Q: What does PET-OMAD-S (machine-learned potential) give for B1 KF (under 15 GPa) (remark: without LO-TO splitting)?
A: The highest phonon wavenumber at q = 0 (without LO–TO splitting) is 309 cm⁻¹.
Experimentally, KF (Fm-3m) at ambient pressure has a highest zone-centre phonon of 185.8 cm⁻¹.

Task: estimate the HSE result for Li2CaPbF6 (#225) (remark: without LO-TO splitting).
Answer: highest phonon wavenumber at q = 0 (without LO–TO splitting) 497 cm⁻¹